{"formula": "rock-salt LaP", "sg": "Fm-3m", "case": "at 4 GPa", "xc": "DFT-PBEsol", "remark": "without LO-TO splitting", "highest zone-center phonon frequency [cm⁻¹]": 188}
{"formula": "TaW3", "sg": "Pm-3m", "xc": "PET-OMAD-S (machine-learned potential)", "remark": "without LO-TO splitting", "highest zone-center phonon frequency [cm⁻¹]": 208}
{"formula": "CsCl-type AuZn", "case": "[111] axis strained by +1%, remaining dimensions unchanged", "xc": "DFT-PBE", "remark": "without LO-TO splitting", "highest zone-center phonon frequency [cm⁻¹]": 156}
{"formula": "L10 AuCu", "sg": "P4/mmm", "case": "(001)-plane biaxial strain: +1.5%", "xc": "EAM (force field)", "remark": "without LO-TO splitting", "highest zone-center phonon frequency [cm⁻¹]": 198}
{"formula": "SiTaC2", "sg": "R-3m", "xc": "PET-MAD-S 1.6 (machine-learned potential)", "remark": "without LO-TO splitting", "highest zone-center phonon frequency [cm⁻¹]": 817}
{"formula": "hcp Mg", "sg": "P6_3/mmc", "xc": "PET-OMAD-S (machine-learned potential)", "remark": "without LO-TO splitting", "highest zone-center phonon frequency [cm⁻¹]": 251, "experiment": "highest zone-centre phonon = 7.23 THz (hcp, 290 K, Γ3+ mode, from force-constant fit to measured phonon data)"}
{"formula": "Cd3I4Br2", "sg": "Pmmn", "xc": "r2SCAN+rVV10", "remark": "without LO-TO splitting", "highest zone-center phonon frequency [cm⁻¹]": 154}
{"formula": "Na2PbO2", "sg": "I4/mmm", "xc": "SevenNet-l3i5 (machine-learned potential)", "remark": "without LO-TO splitting", "highest zone-center phonon frequency [cm⁻¹]": 438}
{"formula": "TiAu2", "sg": "I4/mmm", "case": "(001)-plane biaxial strain: -0.8%", "xc": "DFT-r2SCAN", "remark": "without LO-TO splitting", "highest zone-center phonon frequency [cm⁻¹]": 222}
{"formula": "zinc-blende GaAs", "sg": "F-43m", "case": "+2.4% uniaxial strain along [110]", "xc": "PET-OMAD-S (machine-learned potential)", "remark": "without LO-TO splitting", "highest zone-center phonon frequency [cm⁻¹]": 255, "experiment": "unstrained GaAs (F-43m): highest zone-centre phonon = 269.1 cm⁻¹ (polycrystal, 295 K, micro-Raman)"}
{"formula": "TlNO3", "sg": "Pnma", "xc": "r2SCAN+rVV10", "remark": "without LO-TO splitting", "highest zone-center phonon frequency [cm⁻¹]": 1395}
{"formula": "antifluorite Rb2S", "xc": "DFT-PBE", "remark": "without LO-TO splitting", "highest zone-center phonon frequency [cm⁻¹]": 134}
{"formula": "Ca2MgAsN", "sg": "Ima2", "xc": "DFT-r2SCAN", "remark": "without LO-TO splitting", "highest zone-center phonon frequency [cm⁻¹]": 483}
{"formula": "LuRu2Si2", "sg": "I4/mmm", "xc": "PET-OMAD-S (machine-learned potential)", "remark": "without LO-TO splitting", "highest zone-center phonon frequency [cm⁻¹]": 428}
{"formula": "2H-CuInO2", "sg": "P63/mmc", "case": "at 8 GPa", "xc": "DFT-PBEsol", "remark": "without LO-TO splitting", "highest zone-center phonon frequency [cm⁻¹]": 761, "experiment": "CuInO2 (3-layer polytype, R-3m) at ambient pressure: highest zone-centre phonon = 678 cm⁻¹ (powder, Raman)"}
{"formula": "Na2PtSe2", "sg": "Cmc2_1", "xc": "DFT-r2SCAN", "remark": "without LO-TO splitting", "highest zone-center phonon frequency [cm⁻¹]": 227}
{"formula": "orthorhombic BaCl2", "sg": "Pnma", "xc": "DFT-PBEsol", "remark": "without LO-TO splitting", "highest zone-center phonon frequency [cm⁻¹]": 205}
{"formula": "ZB InP", "case": "pressure: 6 GPa", "xc": "DFT-PBEsol", "remark": "without LO-TO splitting", "highest zone-center phonon frequency [cm⁻¹]": 327, "experiment": "InP (zincblende, F-43m) at ambient pressure: highest zone-centre phonon = 308.2 cm⁻¹ (4.2 K, quoted from earlier work)"}
{"formula": "RhIrAl2", "sg": "P4/mmm", "xc": "DFT-r2SCAN", "remark": "without LO-TO splitting", "highest zone-center phonon frequency [cm⁻¹]": 430}
{"formula": "Lu2O(CO3)2", "sg": "P42/m", "xc": "DFT-r2SCAN", "remark": "without LO-TO splitting", "highest zone-center phonon frequency [cm⁻¹]": 1601}
{"formula": "ordered PdGe0.5Si0.5", "sg": "Pmm2", "xc": "DFT-PBEsol", "remark": "without LO-TO splitting", "highest zone-center phonon frequency [cm⁻¹]": 306}
{"formula": "WC-type NbN", "sg": "P-6m2", "case": "+2% biaxial strain in the (11-20) plane, other dimensions held", "xc": "PET-OMAD-S (machine-learned potential)", "remark": "without LO-TO splitting", "highest zone-center phonon frequency [cm⁻¹]": 489}
{"formula": "ScCdGe", "sg": "P63mc", "xc": "DFT-PBEsol", "remark": "without LO-TO splitting", "highest zone-center phonon frequency [cm⁻¹]": 229}
{"formula": "BN", "sg": "F-43m", "case": "(001)-plane biaxial strain: -3%", "xc": "DFT-PBE", "remark": "without LO-TO splitting", "highest zone-center phonon frequency [cm⁻¹]": 1114, "experiment": "unstrained BN (zinc blende (cubic), F-43m): highest zone-centre phonon = 1056 cm⁻¹ (Raman scattering)"}
{"formula": "CdZn2SeTe2", "sg": "I-4m2", "xc": "PET-OMat-S+D3(BJ) (machine-learned potential)", "remark": "without LO-TO splitting", "highest zone-center phonon frequency [cm⁻¹]": 197}
{"formula": "L12 Ni3Ge", "xc": "DFT-PBE", "remark": "without LO-TO splitting", "highest zone-center phonon frequency [cm⁻¹]": 281}
{"formula": "WSi2Ru", "sg": "Fm-3m", "xc": "DFT-PBE", "remark": "without LO-TO splitting", "highest zone-center phonon frequency [cm⁻¹]": 308}
{"formula": "LiZnN", "sg": "F-43m", "case": "pressure: 15 GPa", "xc": "PET-MAD-S 1.6 (machine-learned potential)", "remark": "without LO-TO splitting", "highest zone-center phonon frequency [cm⁻¹]": 558}
{"formula": "ordered Mg0.5Zn0.5O", "sg": "P4/mmm", "case": "(110)-plane biaxial strain: +2.4%", "xc": "DFT-PBEsol", "remark": "without LO-TO splitting", "highest zone-center phonon frequency [cm⁻¹]": 466}
{"formula": "Rb2TeBr4", "sg": "P4/mmm", "xc": "r2SCAN+rVV10", "remark": "without LO-TO splitting", "highest zone-center phonon frequency [cm⁻¹]": 167}
{"formula": "hexagonal diamond Si", "sg": "P63/mmc", "case": "at 4 GPa", "xc": "DFT-PBEsol", "remark": "without LO-TO splitting", "highest zone-center phonon frequency [cm⁻¹]": 524, "experiment": "Si (4-layer polytype, P63/mmc) at ambient pressure: highest zone-centre phonon = 516 cm⁻¹ (powder, Raman at room temperature)"}
{"formula": "Ba2SbI", "sg": "R-3m", "xc": "r2SCAN+rVV10", "remark": "without LO-TO splitting", "highest zone-center phonon frequency [cm⁻¹]": 112}